Computed values

| Compound | Space group | System | Method | Result | lab value |
|---|---|---|---|---|---|
| Eu$_{7}$Er$_{8}$NbTe$_{16}$ | #166 | - | r2SCAN+rVV10 | E$_{form}$ -1.6 eV/atom | - |
| Ni$_{3}$Co | #194 | +2.4% (0001) biaxial strain | PBEsol+SOC | DOS near E$_{F}$ (about ±0.2 eV) 1.623 states/eV per atom; largest atomic spin magnetic moment 1.757 Bohr magnetons; magnitude of the largest atomic orbital magnetic moment 0.091 Bohr magnetons | unstrained Ni3Co (alloy, Fm-3m): ordered moment = 1.9 μB (for Co, neutron diffuse scattering) |